r²SCAN+rVV10 run on NaAlB2O5 (space group P1) finished: average volume per atom = 11 Å^3/atom
PET-OMat-S (machine-learned potential) run on ZB indium monophosphide, -2.25% uniaxial strain along [001] finished: average volume per atom = 26 Å^3/atom [expt.: unstrained InP (F-43m): volume 25.41 Å³/atom (diffraction)]
DFT (r2SCAN) run on InAl2Sb3 (space group P1), +1.5% uniaxial strain along [001] finished: average volume per atom = 31 Å^3/atom
r²SCAN+rVV10 run on CrSnF8 (space group Cmmm) finished: average volume per atom = 12 Å^3/atom
r²SCAN+U run on FeCr2O4 (space group Cmcm) finished: average volume per atom = 10 Å^3/atom [expt.: FeCr2O4 (Fd-3m): volume 10.50 Å³/atom (diffraction)]
PET-OMAD-S (machine-learned potential) run on SnSi7 (space group P-4m2) finished: average volume per atom = 22 Å^3/atom
vdW-DF-C09 run on Pt2Al3 (space group P-3m1), -3% biaxial strain in the (0001) plane finished: average volume per atom = 16 Å^3/atom
DFT (PBE) run on HfCuSi2 (space group P4/nmm) finished: average volume per atom = 15 Å^3/atom
r²SCAN+rVV10 run on ScCu2Si2 (space group I4/mmm) finished: average volume per atom = 14 Å^3/atom
PBE+D4 run on rock salt calcium monosulfide, -2% uniaxial strain along [001] finished: average volume per atom = 22 Å^3/atom [expt.: unstrained CaS (Fm-3m): volume 23.03 Å³/atom (diffraction)]
r²SCAN+U run on CrO (space group C2/m) finished: average volume per atom = 12 Å^3/atom
r²SCAN+rVV10 run on LuCuSe2 (space group P3m1) finished: average volume per atom = 22 Å^3/atom
PET-OMAD-S (machine-learned potential) run on chalcopyrite silver selenogallate (space group I-42d) finished: average volume per atom = 24 Å^3/atom [expt.: volume 24.26 Å³/atom (diffraction)]
DFT (r2SCAN) run on Mg3OsH8 (space group C2) finished: average volume per atom = 9 Å^3/atom
DFT (PBE) run on Ta2WOs (space group Fm-3m) finished: average volume per atom = 17 Å^3/atom
r²SCAN+U run on Na2CuFeO4 (space group P42/m) finished: average volume per atom = 13 Å^3/atom
DFT (PBEsol) run on BaPt2B (space group P4/mbm) finished: average volume per atom = 22 Å^3/atom
DFT (PBE) run on AlInP2 (space group P-4m2) finished: average volume per atom = 23 Å^3/atom
DFT (r2SCAN) run on antifluorite dilithium selenide (space group Fm-3m) finished: average volume per atom = 18 Å^3/atom [expt.: volume 18.05 Å³/atom (diffraction)]
MACE-MPA-0 (machine-learned potential) run on Nb (space group Im-3m), +1.5% biaxial strain in the (001) plane finished: average volume per atom = 19 Å^3/atom [expt.: unstrained Nb (Im-3m): volume 17.98 Å³/atom (diffraction)]
DFT (PBEsol) run on anti-CdI2-type Ti2O (space group P-3m1) finished: average volume per atom = 12 Å^3/atom
PET-OMat-S (machine-learned potential) run on NiCuAl3 (space group P3m1) finished: average volume per atom = 14 Å^3/atom
DFT (r2SCAN) run on Ba13O (space group R3), no spin finished: average volume per atom = 64 Å^3/atom
DFT (PBEsol) run on AlH3 (aluminum trihydride) (space group R-3c), at 5 GPa finished: average volume per atom = 7 Å^3/atom [expt.: AlH3 (Pnnm) at ambient pressure: volume 9.52 Å³/atom (293 K, diffraction)]
hybrid DFT (HSE06) run on Li2Be(CO3)2 (space group P1) finished: average volume per atom = 10 Å^3/atom
DFT (r2SCAN) run on Ca2Y3Ge3 (space group P63/mcm) finished: average volume per atom = 26 Å^3/atom
DFT (PBE) run on Pa3UN6 (space group R3) finished: average volume per atom = 15 Å^3/atom
MACE-MPA-0 (machine-learned potential) run on Au5Ag (space group R32) finished: average volume per atom = 18 Å^3/atom
PET-MAD-S 1.6 (machine-learned potential) run on NiAs-type PtSb finished: average volume per atom = 21 Å^3/atom [expt.: volume 20.20 Å³/atom (diffraction)]
DFT (r2SCAN) run on Mg3PdPt2 (space group P4/mmm) finished: average volume per atom = 16 Å^3/atom
DFT (r2SCAN) run on SnP3 (space group R-3m) finished: average volume per atom = 21 Å^3/atom [expt.: volume 20.65 Å³/atom (diffraction)]
DFT (r2SCAN) run on NbSe2Cl2 (space group C2/m) finished: average volume per atom = 25 Å^3/atom [expt.: NbSe2Cl2 (P-1): volume 23.68 Å³/atom (diffraction)]